SnSiO₄ (P2/c) | PET-OMAD-S (machine-learned potential) | lowest zone-center optical phonon frequency (negative if imaginary) 152.3 1/cm | coefficient of linear expansion at room temperature averaged over the three principal axes 4.669 ppm/°C | Grüneisen parameter at room temperature 1.130 | constant-pressure heat capacity (Cp) at room temperature 100.80 J/(mol K) | S(298.15 K) 79.80 J/(mol K)
2H-silicon carbide (SiC), started as wurtzite | PET-OMAD-S (machine-learned potential) | lowest zone-center optical phonon frequency (negative if imaginary) 256.7 1/cm | coefficient of linear expansion at room temperature averaged over the three principal axes 2.484 ppm/°C | linear thermal expansion coefficient perpendicular to the c axis at room temperature 1.623 ppm/°C | CTE ∥ c at room temperature 4.207 ppm/°C | Grüneisen parameter at room temperature 0.725 | constant-pressure heat capacity (Cp) at room temperature 27.32 J/(mol K); vs experiment: SiC (4H, P63mc): linear thermal expansion coefficient = 4.2 10⁻⁶/K (in the basal plane); SiC (6H, P63mc): linear thermal expansion coefficient = 4.5 10⁻⁶/K; SiC (phase not stated): Grüneisen parameter = 0.76 (300 K), heat capacity = 6.37 cal/(mol K) (298 K); SiC (α, P63mc): linear thermal expansion coefficient = 4.7 10⁻⁶/K (along c)
RhW (P4/mmm) | r2SCAN meta-GGA | lowest zone-center optical phonon frequency (negative if imaginary) 137.2 1/cm | coefficient of linear expansion at room temperature averaged over the three principal axes 6.504 ppm/°C | linear thermal expansion coefficient perpendicular to the c axis at room temperature 5.520 ppm/°C | CTE ∥ c at room temperature 8.474 ppm/°C | Grüneisen parameter at room temperature 2.276 | constant-pressure heat capacity (Cp) at room temperature 48.72 J/(mol K)
Mg₅STe₄ (I-4m2) | DFT (PBEsol) | lowest zone-center optical phonon frequency (negative if imaginary) 37.43 1/cm | mean high-frequency relative permittivity 5.463 | coefficient of linear expansion at room temperature averaged over the three principal axes 2.331 ppm/°C | Grüneisen parameter at room temperature 0.218 | constant-pressure heat capacity (Cp) at room temperature 232.5 J/(mol K) | S(298.15 K) 372.4 J/(mol K)
Co₂LiGe (Fm-3m) | DFT (PBEsol) | lowest zone-center optical phonon frequency (negative if imaginary) 233.0 1/cm | coefficient of linear expansion at room temperature averaged over the three principal axes 10.81 ppm/°C | Grüneisen parameter at room temperature 1.668 | constant-pressure heat capacity (Cp) at room temperature 87.44 J/(mol K) | S(298.15 K) 92.92 J/(mol K)
Al₂Ru (Pnma) | r2SCAN meta-GGA | lowest zone-center optical phonon frequency (negative if imaginary) 87.64 1/cm | coefficient of linear expansion at room temperature averaged over the three principal axes 8.983 ppm/°C | Grüneisen parameter at room temperature 1.826 | constant-pressure heat capacity (Cp) at room temperature 66.90 J/(mol K) | S(298.15 K) 71.19 J/(mol K); vs experiment: Al2Ru (orthorhombic TiSi2 type, Fddd): heat capacity = 62.01 J/(mol K) (ceramic, 300 K, laser flash)
cotunnite-type calcium hydride (CaH2) (Pnma) | DFT (PBEsol) | lowest zone-center optical phonon frequency (negative if imaginary) 126.9 1/cm | coefficient of linear expansion at room temperature averaged over the three principal axes 14.08 ppm/°C | Grüneisen parameter at room temperature 1.140 | constant-pressure heat capacity (Cp) at room temperature 38.70 J/(mol K) | S(298.15 K) 35.13 J/(mol K); vs experiment: heat capacity = 41 J/(mol K) (298.15 K), standard entropy = 42 J/(mol K) (298.15 K)
AlCuNiTi (F-43m) | DFT (PBEsol) | lowest zone-center optical phonon frequency (negative if imaginary) 134.3 1/cm | coefficient of linear expansion at room temperature averaged over the three principal axes 11.30 ppm/°C | Grüneisen parameter at room temperature 1.848 | constant-pressure heat capacity (Cp) at room temperature 94.24 J/(mol K) | S(298.15 K) 118.04 J/(mol K)
Ca2Ir (Fm-3m) | r2SCAN meta-GGA | lowest zone-center optical phonon frequency (negative if imaginary) 145.0 1/cm | coefficient of linear expansion at room temperature averaged over the three principal axes 12.66 ppm/°C | Grüneisen parameter at room temperature 1.281 | constant-pressure heat capacity (Cp) at room temperature 74.52 J/(mol K) | S(298.15 K) 119.73 J/(mol K)
Al₄RhLaSi₂ (P4/mmm) | DFT (PBEsol) | lowest zone-center optical phonon frequency (negative if imaginary) 95.33 1/cm | coefficient of linear expansion at room temperature averaged over the three principal axes 10.00 ppm/°C | Grüneisen parameter at room temperature 1.542 | constant-pressure heat capacity (Cp) at room temperature 181.44 J/(mol K) | S(298.15 K) 210.16 J/(mol K)
K4CdBi2 (R-3m) | DFT (PBEsol) | lowest zone-center optical phonon frequency (negative if imaginary) 20.12 1/cm | coefficient of linear expansion at room temperature averaged over the three principal axes 27.66 ppm/°C | linear thermal expansion coefficient perpendicular to the c axis at room temperature 36.30 ppm/°C | CTE ∥ c at room temperature 10.39 ppm/°C | Grüneisen parameter at room temperature 1.101 | constant-pressure heat capacity (Cp) at room temperature 176.82 J/(mol K)
L12 ScIr3 (Pm-3m) | DFT (PBEsol) | lowest zone-center optical phonon frequency (negative if imaginary) 129.9 1/cm | coefficient of linear expansion at room temperature averaged over the three principal axes 7.783 ppm/°C | Grüneisen parameter at room temperature 2.349 | constant-pressure heat capacity (Cp) at room temperature 98.88 J/(mol K) | S(298.15 K) 141.76 J/(mol K)
Al₂YScN₄ (P2/m) | PET-OMAD-S (machine-learned potential) | lowest zone-center optical phonon frequency (negative if imaginary) 114.6 1/cm | coefficient of linear expansion at room temperature averaged over the three principal axes 10.80 ppm/°C | Grüneisen parameter at room temperature 2.172 | constant-pressure heat capacity (Cp) at room temperature 153.44 J/(mol K) | S(298.15 K) 128.72 J/(mol K)
MgCa₂Te₃ (P-3m1) | PET-OMAD-S (machine-learned potential) | lowest zone-center optical phonon frequency (negative if imaginary) 67.08 1/cm | coefficient of linear expansion at room temperature averaged over the three principal axes 17.50 ppm/°C | linear thermal expansion coefficient perpendicular to the c axis at room temperature 23.01 ppm/°C | CTE ∥ c at room temperature 6.465 ppm/°C | Grüneisen parameter at room temperature 1.635 | constant-pressure heat capacity (Cp) at room temperature 148.08 J/(mol K)
Hf3TiC4 (Pmmm) | PET-OMAD-S (machine-learned potential) | lowest zone-center optical phonon frequency (negative if imaginary) 131.9 1/cm | coefficient of linear expansion at room temperature averaged over the three principal axes 6.236 ppm/°C | Grüneisen parameter at room temperature 1.640 | constant-pressure heat capacity (Cp) at room temperature 152.00 J/(mol K) | S(298.15 K) 152.64 J/(mol K)
Al₂GaIn₃As₆ (Pmm2) | PET-OMAD-S (machine-learned potential) | lowest zone-center optical phonon frequency (negative if imaginary) 41.71 1/cm | coefficient of linear expansion at room temperature averaged over the three principal axes 3.550 ppm/°C | Grüneisen parameter at room temperature 0.417 | constant-pressure heat capacity (Cp) at room temperature 279.2 J/(mol K) | S(298.15 K) 426.2 J/(mol K)